{"compound": "Co8CuZr3", "space_group": "R3m, rhombohedral", "system": "spin-restricted", "method": "DFT (r2SCAN)", "ΔEf [eV/atom]": 0.0}
{"compound": "BiCa2SbZn", "space_group": "Cmc21, orthorhombic", "system": "T = 300 K", "method": "r²SCAN+rVV10", "phonon thermal conductivity in the a direction inside one 100 nm grain [W m-1 K-1]": 1.2, "intragrain lattice thermal conductivity along b for a grain size of 100 nm [W m-1 K-1]": 0.70, "lattice thermal conductivity κL of an individual 100 nm crystallite along the c axis [W m-1 K-1]": 0.81}
{"compound": "Ba2O6TaTl", "space_group": "I4/m, tetragonal", "method": "DFT (r2SCAN)", "EFG Vzz (Ta) [×10²¹ V/m²]": 0.30, "Ta quadrupolar asymmetry parameter ηQ": 0.00, "absolute value of eQV_zz/h at the tantalum nucleus [MHz]": 23.2, "highest Ta NQR frequency [MHz]": 4.97}
{"compound": "OPb", "space_group": "P4/nmm, tetragonal", "method": "r²SCANh", "V/N [Å3/atom]": 21, "measured": "volume = 19.88 Å³/atom (300 K, diffraction)"}
{"compound": "C4Cr2TaZr", "space_group": "P2/m, monoclinic", "method": "DFT (r2SCAN)", "remark": "not the ground state", "average nearest-neighbor distance at the 6-coordinate Zr site [Å]": 2.270}
{"compound": "AsInPd2", "space_group": "P21/c, monoclinic", "method": "r²SCAN, from the Fermi surface", "average Drude plasma frequency [eV]": 3.68}
{"compound": "Ga2GeNa2S6", "space_group": "Fdd2, orthorhombic", "method": "DFT (r2SCAN)", "m*h,a [mₑ]": 1.3, "effective hole mass along the crystallographic c axis [mₑ]": 2.2, "hole effective mass along b [mₑ]": 3.5}
{"compound": "C26H28N4O10", "space_group": "P-1", "method": "r²SCAN+rVV10", "ΔEf [eV/atom]": -0.4}